Computed values

Ba3CaSn3 (Cmcm)
functional: r²SCAN
spectral reflectance R(λ) at 450 nm: 44 %
spectral reflectance R(λ) at 550 nm: 48 %
spectral reflectance R(λ) at 633 nm: 48 %
spectral reflectance R(λ) at 650 nm: 47 %

Sc5Ge4 (C2/m)
functional: r²SCAN
G-modulus: 60.7 GPa
Young's modulus of elasticity: 149 GPa
ν: 0.23
theoretical density: 4.83 g/cm^3
incompressibility K: 90.0 GPa
AU: 0.32

BaGaGe (P63/mmc)
functional: r²SCAN+rVV10
formation energy: -0.67 eV/atom

ScTiFe2 (P4/mmm)
functional: r²SCAN + SOC
orbital moment per Sc atom (M ∥ c): -0.002 μB
mL(Sc) with spins along the a direction: -0.002 μB

M'-YTaO4 (P2/c), -1.5% biaxial strain in the (010) plane, other dimensions held
functional: DD-PBE0
calculated lowest direct bandgap: 6.680 eV
lab value: unstrained YTaO4 (C2/c): band gap 5.0 eV (transmittance)

amorphous B78H12Si10 at 2.146 g/cm³
functional: r²SCAN with HSE06's shift
remark: a learned potential made the glass; this method failed a lab check: refractive index
index of refraction at 633 nm: 3.049

Rh2CuZn3 (P4/mmm)
functional: r²SCAN
L*: 81
a*: -1
yellowness (b*): 3
C*ab: 3

SrZnO2 (I-42d)
functional: r²SCAN
energy above the convex hull: 97 meV/atom
cohesive energy Ec: 4.46 eV/atom
theoretical density: 5.40 g/cm^3